Calculated properties

With hybrid DFT (HSE06), we obtain for Sr2InReO6 [P21/c] a calculated E_gap of 1.31 eV. With DFT-PBEsol, we obtain for Ta₂TiFe₃As₃ [Amm2, no. 38] a calculated E_gap of 0.00 eV. With hybrid DFT (HSE06), we obtain for Ti₄VIn₃ [I4/mmm, no. 139] (+2% uniaxial strain along [100]) a calculated E_gap of 0.00 eV. Calculations on Mg₃STe₂ [Imm2, no. 44] with DFT (r2SCAN) yield a calculated E_gap of 2.61 eV. Calculations on Ti₃RhN [Pm3̄m, no. 221] with DFT (r2SCAN) yield a calculated E_gap of 0.00 eV. With MN15-L, we obtain for Ca5Se4Te [I4/m] (-1% biaxial strain in the (001) plane) a calculated E_gap of 2.34 eV. With rev-vdW-DF2, we obtain for AuAl [P2₁/m, no. 11] a calculated E_gap of 0.00 eV. In experiments on it, the band gap is 0 eV (monoclinic B31, metallic, no gap). Calculations on M'-YTaO₄ (-2% biaxial strain in the (100) plane) with hybrid DFT (HSE06) yield a calculated E_gap of 5.66 eV. Experiment gives YTaO4 (P2/c) an optical gap of 5.1 eV (at an unstated temperature, from absorption and luminescence, on a powder).